Simulation summary

We ran DFT (r2SCAN) on TiTa₃C₄ in No. 221 and found that its plasma energy is 7.3 eV, its root mean square Fermi speed is 0.87 ×10⁶ m/s, its states of both spins at Fermi level is 0.29 per eV per atom, its electron phonon coupling lambda is 0.64, its transport electron phonon coupling is 0.85 and its phonon energy below which half of the transport coupling lies is 18 meV.

We ran DFT (r2SCAN) on TiTaB in Cmcm and found that its states at the Fermi level is 0.91 per eV per atom.

We ran r²SCAN+D4 on C15 ZrCo₂ and found that its volume is 13.9 Å³ per atom. Measurements on ZrCo2 (Fd-3m) find a volume of 13.89 Å³/atom (diffraction).

When Lu₂SeS₂ in No. 71 is calculated with strained cells' levels (r²SCAN, without spin-orbit coupling), the holes' deformation potential is 1.9 eV.

We ran r²SCAN+rVV10 on rhombohedral ZnTiO₃(0001) on top of rhombohedral MgTiO₃(0001) and found that its work of separation is 2.38 J/m², its shortest distance across is 2.16 Å and its interface dipole is 0.557 eV.

When PtN₂O₂ in No. 166 (at 2 GPa) is calculated with rev-vdW-DF2 (remark: without LO-TO splitting), the highest zone-center phonon is 2341 cm⁻¹.

When KPrTe₂ in No. 166 is calculated with hybrid DFT (HSE06) (remark: 4f levels left out), the calculated band gap is 1.93 eV.

We ran DFT (r2SCAN) on EuNbO3 in Imma and found that its density is 7.51 g/cm³.

We ran HSE06 with spin–orbit coupling on CB electrons in double perovskite Ba₂InSbO₆ and found that its highest power factor over relaxation time (300 K) is 1.9 ×10¹⁰ W/(m K² s), its highest power factor over relaxation time (600 K) is 5.4 ×10¹⁰ W/(m K² s) and its highest power factor over relaxation time (900 K) is 9.8 ×10¹⁰ W/(m K² s).

We ran DFT (r2SCAN) on La₃ZrIn₁₂ in No. 123 and found that its colour CIELAB (L*) is 86, its colour CIELAB (a*) is -2, its colour CIELAB (b*) is 4 and its colour CIELAB (C*) is 4.

When TlNb₂PS₁₀ in No. 7 is calculated with r²SCAN+rVV10 and r²SCAN (remark: signs depend on the cell's orientation), the piezoelectric strain coefficient (d31) is 4.3 pC/N, the piezoelectric strain coefficient (d32) is -2.2 pC/N, the piezoelectric strain coefficient (d33) is 2.5 pC/N and the piezoelectric strain coefficient (d35) is 0.6 pC/N.

When α-PbO in P4/nmm is calculated with r²SCAN+rVV10 and r²SCAN, the strongest infrared line is 254 cm-1, the strongest infrared line's intensity is 1341 km/mol, the total infrared intensity is 1699 km/mol and the highest polar longitudinal frequency is 491 cm-1.